Calculated properties

AlSi3N5 (Pna2_1, #33) / r2SCAN / calculated smallest direct band-gap energy E_g,dir 5.13 eV
Rb3(AsF6)Cl2 (C2/m, #12) / HSE06 / calculated smallest direct band-gap energy E_g,dir 4.96 eV / calculated band gap with SOC 4.95 eV
ordered Ga0.5Al1.5O3 (R-3, #148) / GW (G0W0@r2SCAN) / calculated smallest direct band-gap energy E_g,dir 8.25 eV / spectral weight of the quasiparticle peak at the VBM 0.81 / spectral weight of the quasiparticle peak at the CBM 0.86 / calculated band gap with SOC 8.19 eV / calculated lowest direct energy gap with spin–orbit effects 8.24 eV [lab value: Ga0.5Al1.5O3 (alloy, R-3c): band gap = 7.88 eV (film, XPS energy-loss onset)]
MnGaAlSe4 (I-4) / HSE06 / calculated smallest direct band-gap energy E_g,dir 3.01 eV
ZnSiAs2 (Pna21) / HSE06 / calculated smallest direct band-gap energy E_g,dir 1.87 eV / D_calc 4.65 g/cc [lab value: ZnSiAs2 (I-42d): smallest direct gap = 2.12 eV (300 K, reflectance spectra), density = 4.69 g/cm³ (298 K, pycnometry)]
K2Rh3S4 (Fmmm, #69) / HSE06 / calculated smallest direct band-gap energy E_g,dir 1.64 eV
C20H16N2O8 (P-1, #2) / HSE06 / calculated smallest direct band-gap energy E_g,dir 2.79 eV / calculated band gap with SOC 2.67 eV
K2AgAsBr6 (R-3, #148) / HSE06 / calculated smallest direct band-gap energy E_g,dir 2.85 eV / calculated band gap with SOC 1.89 eV
FeP4O11 (P21/c) / HSE06 / calculated smallest direct band-gap energy E_g,dir 3.95 eV
KBrO2F2 (Cmcm, #63) / r2SCAN / calculated smallest direct band-gap energy E_g,dir 4.74 eV
SrN2 (strontium pernitride) (I4/mmm, #139) / HSE06 / calculated smallest direct band-gap energy E_g,dir 1.70 eV
SrCd2MnF8 (I-4) / HSE06 / calculated smallest direct band-gap energy E_g,dir 4.35 eV
Ba2SiSe4 (P2_1/m, #11) / HSE06 / calculated smallest direct band-gap energy E_g,dir 3.26 eV / calculated band gap with SOC 3.21 eV
CsCuHgS2 (P2/c, #13) / HSE06 / calculated smallest direct band-gap energy E_g,dir 3.02 eV / calculated band gap with SOC 2.59 eV / calculated lowest direct energy gap with spin–orbit effects 3.01 eV
Sr2TeSe5 (P21212) / r2SCAN+rVV10 / calculated smallest direct band-gap energy E_g,dir 0.24 eV / calculated band gap with SOC 0.08 eV
Fr2TlFeF6 (Fm-3m, #225) / HSE06 / calculated smallest direct band-gap energy E_g,dir 4.10 eV / calculated band gap with SOC 4.07 eV
EuLuSi4N7 (P63mc) / HSE06 / calculated smallest direct band-gap energy E_g,dir 2.70 eV
NaLiZn3O4 (Cm, #8) / HSE06 / calculated smallest direct band-gap energy E_g,dir 3.13 eV / calculated band gap with SOC 3.12 eV
Ba6CoSc2Ta3O18 (R-3m, #166) / HSE06 / calculated smallest direct band-gap energy E_g,dir 4.56 eV / calculated band gap with SOC 4.49 eV
Cu5FeRh6O13 (Pmn2_1, #31) / r2SCAN+U / calculated smallest direct band-gap energy E_g,dir 0.44 eV
Rb4ClF3 (Cmmm, #65) / HSE06 / calculated smallest direct band-gap energy E_g,dir 6.68 eV / calculated band gap with SOC 6.66 eV
clinoenstatite (MgSiO3) (P21/c) / GW (G0W0@r2SCAN) / calculated smallest direct band-gap energy E_g,dir 8.43 eV / spectral weight of the quasiparticle peak at the VBM 0.81 / spectral weight of the quasiparticle peak at the CBM 0.87 [lab value: MgSiO3 (enstatite, Pbca): band gap = 8.8 eV (300 K, normal-incidence specular reflectance)]
Bi3SbS6 (P2_1/m, #11) / HSE06 / calculated smallest direct band-gap energy E_g,dir 1.63 eV / calculated band gap with SOC 1.20 eV / calculated lowest direct energy gap with spin–orbit effects 1.28 eV
InAlSeS2 (Cc, #9) / HSE06 / calculated smallest direct band-gap energy E_g,dir 2.73 eV
Y2MgMnO6 (P21/c) / HSE06 / calculated smallest direct band-gap energy E_g,dir 4.22 eV
Cu2HgSiSe2S2 (C2, #5) / HSE06 / calculated smallest direct band-gap energy E_g,dir 1.23 eV
Sm3NS3 (Pnma, #62) / r2SCAN (remark: 4f levels left out) / calculated smallest direct band-gap energy E_g,dir 1.59 eV
AlCrO4 (Cmmm) / HSE06 / calculated smallest direct band-gap energy E_g,dir 0.87 eV
CuIn2PuO8 (P-1, #2) / r2SCAN+U / calculated smallest direct band-gap energy E_g,dir 0.51 eV / calculated band gap with SOC 0.51 eV
CoAsTe (Pbca, #61) / HSE06 / calculated smallest direct band-gap energy E_g,dir 0.67 eV / calculated band gap with SOC 0.62 eV / calculated lowest direct energy gap with spin–orbit effects 0.70 eV
Sn2P2Se6 (tin hexaselenohypodiphosphate) (P2_1/c, #14) / OFR2 / calculated smallest direct band-gap energy E_g,dir 1.29 eV [lab value: band gap = 1.73 eV (single crystal)]
Ce4PuO10 (I4/mmm) / HSE06 / calculated smallest direct band-gap energy E_g,dir 2.58 eV